Simulation summary

| compound | space group | system | method | remark | result | observed |
|---|---|---|---|---|---|---|
| Mo2RuB2 (100) | Pnnm | Mo termination above RuB2 | r²SCAN | - | surface energy σ 3.24 J m⁻² | - |
| MoIr3 on AlAs(110) | - | - | r2SCAN with HSE06 band edges | this method failed its lab check | n-type Schottky barrier 0.77 eV; p-type Schottky barrier 1.23 eV | - |
| Ba2LaRuO6 | P-1 | - | mBJ | not the ground state | computed energy gap 1.62 eV | - |
| BaMg2FeH8 | P-3m1 | - | r²SCAN | - | electron DOS effective mass 1.7 mₑ; conduction-band effective DOS at 300 K 5.5e+19 per cm³; energy separation between the two lowest conduction bands 1.32 eV; hole effective mass 6.0 mₑ; valence-band density-of-states effective mass 14 mₑ; hole effective density of states (Nv) at 300 K 1.3e+21 per cm³ | - |
| Fe14CoGa | Cmmm | - | r²SCAN | - | occupation n_4p per Ga atom 2.9; occupied Ga 4p band center relative to the Fermi level -4.01 eV | - |
| In2Al5Sb7 | R3m | - | GGA-PBEsol | doubtful | average ε_∞ 13.30; directionally averaged lattice thermal conductivity κ_L at 300 K 11.73 W m-1 K-1; lattice contribution to the thermal conductivity normal to the c axis at 300 K 13.41 W m-1 K-1; lattice thermal conductivity κ_L along c at 300 K 8.361 W m-1 K-1; isotropic average of the lattice thermal conductivity tensor at 300 K in the absence of isotopic disorder 11.86 W m-1 K-1; directionally averaged long-wavelength refractive index 3.647 | - |
| Sc3CuPd | P2/m | - | HSE | - | mean density of states in a window of roughly ±0.2 eV centred on E_F 0.623 states/eV per atom | - |
| ordered In0.5Ga0.5N | P3m1 | - | r²SCAN | - | computed energy gap 0.56 eV | In0.5Ga0.5N (alloy, wurtzite, P63mc): band gap 1.75 eV (film, 295 K, optical absorption) |
| α-VTeO4 | P21/c | - | r2SCAN+U+rVV10 | - | average volume of vanadium atoms by Bader partitioning 7.5 Å^3; average volume of tellurium atoms by Bader partitioning 16.5 Å^3; average volume of oxygen atoms by Bader partitioning 13.4 Å^3 | - |
| Ra2PrBiO6 | R-3 | - | r2SCAN shifted to the HSE06 gap | 4f levels left out | lowest photon energy with direct absorption coefficient α_dir ≥ 1 μm⁻¹ 4.12 eV; computed absorption threshold measured from the band-gap energy 0.51 eV; lowest photon energy with direct absorption coefficient α_dir ≥ 10 μm⁻¹ 4.36 eV; optical absorption coefficient for vertical transitions at a wavelength of 589 nm 0.00 per μm; limiting efficiency of a 0.5-micrometre-thick solar cell based on the direct absorption spectrum 0.1 % | - |
| SrMoO4 | P21/c | Ho on Sr's site, in the growth that favours it most | r2SCAN with HSE06 band edges | - | defect formation energy at the valence band maximum (q = +1) -3.07 eV; defect formation energy at the valence band maximum (q = 0) 1.70 eV; defect formation energy at the valence band maximum (q = -1) 7.30 eV | - |
| C7H5KOS | C2/c | - | r2SCAN+rVV10 | - | bulk modulus divided by modulus of rigidity 2.36; longitudinal sound velocity 3.77 km/s; shear sound velocity 1.96 km/s; v_m 2.20 km/s; Debye temperature (Θ_D) 286 K; theoretical minimum κ_L 0.82 W m-1 K-1 | - |
| InGa3N3As | R3m | - | SCAN | doubtful: it includes the strain energy of another functional's geometry | ΔE_f -0.33 eV/atom | - |
| BiS2 | C2/c | - | PET-OMat-S (machine-learned potential) | - | lowest optical phonon frequency at Γ (imaginary shown as negative) -66.30 cm^-1 | - |
| W2Rh9Ga | P4/mmm | - | r²SCAN | - | colour parameter L* 86; a* (CIELAB colour) -3; b* -3; C* value in CIELAB color space 4 | - |
| Cs3In2Cl7 | I4/mmm | - | r2SCAN+rVV10 | - | colour parameter L* 21; a* (CIELAB colour) -2; b* -13; C* value in CIELAB color space 13 | - |
| arsenopyrite-type RuAsS (010) | - | AsS termination above 2 Ru | r²SCAN | - | shift of the outer S atoms toward the vacuum, relative to the slab midplane 0.00 Å; shift of the outer As atoms toward the vacuum, relative to the slab midplane -0.01 Å | - |
| rhombohedral BiFeO3 | R3c | start: r²SCAN | DFT (r2SCAN) | - | energy gap E_g of the r²SCAN calculation used as input to G₀W₀ 1.92 eV | - |
| YAu6Al | C2/m | - | r²SCAN | - | C44 33.7 GPa; C55 23.8 GPa; C66 27.2 GPa; C15 -26.6 GPa; C25 6.1 GPa; C35 10.1 GPa | - |
| Zr6In2N | Fm-3m | - | r²SCAN | the magnetic order is undecided | net magnetization 0.11 Bohr magnetons per atom | - |
| La2Hf2O5Se2 | I4/mmm | - | HSE | - | computed energy gap 2.81 eV | - |
| Pd5AgSi | P4/mmm | - | r²SCAN | - | average volume per atom 15.4 Å^3/atom | - |
| beta-Ga2O3 | C2/m | Cl_O–Cl_O center | PBE0 | - | binding energy E_b (Cl_O• + Cl_O• -> (Cl_O–Cl_O)••, > 0 is attractive) -0.33 eV | - |
| CoRu2Ni2 | I4mm | - | HSE12 | - | computed energy gap 0.00 eV | - |
| BaSnSb2 | I4/mcm | - | r2SCAN+rVV10 | - | occupation n_5p per Ba atom 6.0; occupied Ba 5p band center relative to the Fermi level -13.79 eV; occupation n_5s per Sn atom 1.4; occupied Sn 5s band center relative to the Fermi level -7.67 eV; occupation n_5p per Sn atom 2.4; occupation n_5s per Sb atom 1.7 | - |
| InTi2Cl8 | C2/m | - | r2SCAN+U+rVV10 | - | electron DOS effective mass 13 mₑ; conduction-band effective DOS at 300 K 1.1e+21 per cm³; spacing of the two lowest conduction bands in the spin channel of the CBM 0.75 eV; hole effective mass 24 mₑ; valence-band density-of-states effective mass 12 mₑ; hole effective density of states (Nv) at 300 K 1e+21 per cm³ | - |
| RbB3H8 | Cmcm | - | r²SCAN | - | electron DOS effective mass 1.8 mₑ; conduction-band effective DOS at 300 K 5.9e+19 per cm³; energy separation between the two lowest conduction bands 0.00 eV; hole effective mass 2.5 mₑ; valence-band density-of-states effective mass 3.2 mₑ; hole effective density of states (Nv) at 300 K 1.5e+20 per cm³ | - |
| Zr5C3As2 | R-3m | - | r²SCAN | - | ħω_max 71 meV | - |
| CoNi2B (110) | Cmcm | 5.2 Å film | HSE | doubtful: it includes the strain energy of another functional's geometry | surface energy σ 2.34 J m⁻² | - |
| tetragonal NbP(001)/orthorhombic FeSe2(010) junction | - | - | r2SCAN+rVV10 | - | shortest distance across the interface 2.42 Å | - |
| LaMnPt2 | R-3m | - | r²SCAN | - | interband part of Im ε(ω) at a photon energy of 0.5 eV 59; interband part of Im ε(ω) at a photon energy of 0.75 eV 47; interband part of Im ε(ω) at a photon energy of 1 eV 36; interband part of Im ε(ω) at a photon energy of 1.25 eV 27; interband part of Im ε(ω) at a photon energy of 1.5 eV 21; interband part of Im ε(ω) at a photon energy of 2 eV 18 | - |
| MgNi2Si2 | I4/mmm | - | HSE | - | mean density of states in a window of roughly ±0.2 eV centred on E_F 0.392 states/eV per atom | - |